Formula & Symmetry & Functional & Bulk modulus B$_{0}$ [GPa] & observed \\
\hline
InAgTeSe & P2/m & PET-MAD-S 1.6 (machine-learned potential) & 45 & - \\
SmSnF7 & P21/c & r2SCAN meta-GGA & 49 & - \\
CaIrO3 & Cmcm & BLYP & 147 & bulk modulus = 180.2 GPa (powder, in situ x-ray diffraction under pressure) \\
Sc$_{4}$RuCu$_{2}$Ga intermetallic & R$\bar{3}$m, rhombohedral & SevenNet-0 (machine-learned potential) & 101 & - \\
C$_{22}$H$_{28}$CoN$_{2}$O$_{10}$ & P$\bar{1}$, triclinic & r2SCAN+rVV10 & 14 & - \\
Nb(AsF6)F4 & P-1 & r2SCAN+rVV10 & 15 & - \\
Ni2RhPd2 & R-3m & r2SCAN meta-GGA & 197 & - \\
BaReH$_{9}$ (barium nonahydridorhenate) & Cmcm, orthorhombic & r2SCAN meta-GGA & 33 & BaReH9 (P63/mmc): bulk modulus = 23.9 GPa (powder, X-ray diffraction in a diamond anvil cell to 33 GPa) \\
V6Cr5Al & Immm & r2SCAN meta-GGA & 126 & - \\
molybdenum nickel phosphide (MoNi$_{2}$P$_{2}$) & P$\bar{3}$m1, trigonal & DFT (PBEsol) & 214 & - \\
benitoite-type BaTiSi$_{3}$O$_{9}$ & - & r2SCAN meta-GGA & 120 & bulk modulus = 117.9 GPa (benitoite, low-pressure hexagonal, single crystal, single-crystal X-ray diffraction compression) \\
Ba$_{4}$SeS$_{3}$ & Cmmm, orthorhombic & r2SCAN+rVV10 & 45 & - \\